We ran PET-OMAD-S (machine-learned potential) on CdMg₄SSe₄ (space group Imm2) and found that its lowest zone-centre optic mode frequency (negative when imaginary) is 38.94 cm⁻¹, its directionally averaged linear coefficient of thermal expansion (CTE) at 300 K is 5.142 ×10⁻⁶ K⁻¹, its mode-averaged Grüneisen parameter at T = 300 K is 0.496, its molar heat capacity at constant pressure and 300 K is 231.4 J/(mol K) and its S(298.15 K) is 352.5 J/(mol K).

When TlAlPAs (space group R3m) is calculated with r²SCAN, the lowest zone-centre optic mode frequency (negative when imaginary) is 51.78 cm⁻¹, the directionally averaged linear coefficient of thermal expansion (CTE) at 300 K is 5.601 ×10⁻⁶ K⁻¹, the linear thermal expansivity normal to the c-axis at 300 K is 5.341 ×10⁻⁶ K⁻¹, the c-axis coefficient of thermal expansion (CTE) at 300 K is 6.122 ×10⁻⁶ K⁻¹, the mode-averaged Grüneisen parameter at T = 300 K is 0.730 and the molar heat capacity at constant pressure and 300 K is 90.36 J/(mol K).

We ran r²SCAN on Bi₂BaO₆ (space group P3̄1m) and found that its lowest zone-centre optic mode frequency (negative when imaginary) is 86.77 cm⁻¹, its directionally averaged linear coefficient of thermal expansion (CTE) at 300 K is 5.199 ×10⁻⁶ K⁻¹, its mode-averaged Grüneisen parameter at T = 300 K is 0.568, its molar heat capacity at constant pressure and 300 K is 182.16 J/(mol K) and its S(298.15 K) is 227.07 J/(mol K).

We ran r²SCAN on tetragonal zircon VBiO₄ (space group I4₁/amd) and found that its lowest zone-centre optic mode frequency (negative when imaginary) is 68.24 cm⁻¹, its directionally averaged linear coefficient of thermal expansion (CTE) at 300 K is 8.191 ×10⁻⁶ K⁻¹, its linear thermal expansivity normal to the c-axis at 300 K is 5.562 ×10⁻⁶ K⁻¹, its c-axis coefficient of thermal expansion (CTE) at 300 K is 13.45 ×10⁻⁶ K⁻¹, its mode-averaged Grüneisen parameter at T = 300 K is 1.358 and its molar heat capacity at constant pressure and 300 K is 116.64 J/(mol K). Experimentally, VBiO4 (monoclinic, C2/c) has a linear thermal expansion coefficient of 4.664 10⁻⁶/K (ceramic, 298 to 508 K, dilatometry).

We ran PET-OMAD-S (machine-learned potential) on Al₂GaP₃ (space group C222) and found that its lowest zone-centre optic mode frequency (negative when imaginary) is 98.40 cm⁻¹, its directionally averaged linear coefficient of thermal expansion (CTE) at 300 K is 3.386 ×10⁻⁶ K⁻¹, its mode-averaged Grüneisen parameter at T = 300 K is 0.480, its molar heat capacity at constant pressure and 300 K is 126.96 J/(mol K) and its S(298.15 K) is 139.92 J/(mol K).

When AuCaO₂ (space group C2/m) is calculated with r²SCAN, the lowest zone-centre optic mode frequency (negative when imaginary) is 76.27 cm⁻¹, the directionally averaged linear coefficient of thermal expansion (CTE) at 300 K is 9.978 ×10⁻⁶ K⁻¹, the mode-averaged Grüneisen parameter at T = 300 K is 1.281, the molar heat capacity at constant pressure and 300 K is 84.28 J/(mol K) and the S(298.15 K) is 100.60 J/(mol K).

We ran r²SCAN on BeMgSe₂ (space group Cm) and found that its lowest zone-centre optic mode frequency (negative when imaginary) is 63.85 cm⁻¹, its directionally averaged linear coefficient of thermal expansion (CTE) at 300 K is 6.708 ×10⁻⁶ K⁻¹, its mode-averaged Grüneisen parameter at T = 300 K is 0.751, its molar heat capacity at constant pressure and 300 K is 87.00 J/(mol K) and its S(298.15 K) is 109.64 J/(mol K).

When hexagonal Li3P (space group P63/mmc) is calculated with PET-OMAD-S (machine-learned potential), the lowest zone-centre optic mode frequency (negative when imaginary) is 125.4 cm⁻¹, the directionally averaged linear coefficient of thermal expansion (CTE) at 300 K is 21.96 ×10⁻⁶ K⁻¹, the linear thermal expansivity normal to the c-axis at 300 K is 25.91 ×10⁻⁶ K⁻¹, the c-axis coefficient of thermal expansion (CTE) at 300 K is 14.06 ×10⁻⁶ K⁻¹, the mode-averaged Grüneisen parameter at T = 300 K is 1.099 and the molar heat capacity at constant pressure and 300 K is 84.20 J/(mol K).